Calculated properties

[a Pourbaix diagram (r2SCAN+rVV10, with tabulated energies of ions and oxides)] orthorhombic Cd31 Se8 Tc1 Te24 in Cmm2, pH: 7: thermodynamic driving force for aqueous decomposition at pH 7 and a potential of 1.23 V = 2.73 eV atom⁻¹, dissolved plus gaseous atom fraction on an O- and H-free basis (pH = 7, E = 1.23 V) = 35 %, PBR based on oxygen-containing solid products (pH 7, 1.23 V) = 0.6
[HSE06] tetragonal O1 Sn1 in P4/nmm, interstitial Ge (Geᵢ) diffusion, tetragonal, q = +2: energy barrier for migration within the (0 0 1) plane = 0.79 eV
[r2SCAN] monoclinic Al2 Mg1 S6 Te1 in C2/c, absolute temperature 600 K: phonon frequency below which 50% of the heat is carried = 42 cm-1, phonon frequency below which 90% of the heat is carried = 177 cm-1
[r2SCAN] orthorhombic Al1 In1 S5 Sr2 in Cmc2₁, (100) surface plane, terminated by Al1 In1 S5 Sr2 over Al1 In1 S5 Sr2: surface relaxation Δz of the outer Sr atoms (relative to the slab center, outward positive) = -0.18 Å, surface relaxation Δz of the outer In atoms (relative to the slab center, outward positive) = -0.48 Å, surface relaxation Δz of the outer Al atoms (relative to the slab center, outward positive) = -0.42 Å
[r2SCAN] orthorhombic Co3 Ga9 Gd2 in Cmcm: per-atom electron population of the occupied Gd(5d) states = 2.5, DOS-weighted average of E − E_F over occupied Gd 5d states = -2.77 eV, per-atom electron population of the occupied Gd(4f) states = 7.0, DOS-weighted average of E − E_F over occupied Gd 4f states = -5.04 eV, per-atom electron population of the occupied Co(3d) states = 8.0, DOS-weighted average of E − E_F over occupied Co 3d states = -1.44 eV
[HSE06] Y₀.₃₆₇In₀.₆₃₃N in P6₃mc, randomly mixed alloy: theoretical E_gap with SO coupling = 1.81 eV
[r2SCAN] orthorhombic Au1 Mn1 Ni1 in Imm2: average Bader volume of Mn = 10.8 Å^3, average Bader volume of Ni = 12.5 Å^3, average Bader volume of Au = 19.2 Å^3
[r2SCAN+rVV10 with HSE06 band edges] orthorhombic Cu1 P2 Se1 in Pbca, I(Se) defect, Δμ at the growth limit of lowest defect ΔH_f: E_form at the VBM (q = +1) = 1.07 eV, E_form at the VBM (q = 0) = 1.68 eV
[r2SCAN] monoclinic C3 Cr4 In3 Sc2 in C2/c: Sc-3d N(E_F) per eV per Sc atom = 0.21, Cr-3d N(E_F) per eV per Cr atom = 0.47, In-5s N(E_F) per eV per In atom = 0.041, In-5p N(E_F) per eV per In atom = 0.19, C-2p N(E_F) per eV per C atom = 0.098
[r2SCAN with HSE06 band edges] K2TeO3 in P-3, N on O's site: full width at half maximum of the emission band at 300 K for hole capture at charge -1 = 0.53 eV
[PET-OMat-S (machine-learned potential)] HfThCl8 in I-4m2, +0.5% biaxial strain in the (110) plane: average volume per atom = 26.1 A^3/atom
[HSEsol] triclinic Br19 Li1 Rb4 Sn8 Te1 in P1 (remark: without LO-TO splitting): highest Γ-point phonon frequency = 324 cm-1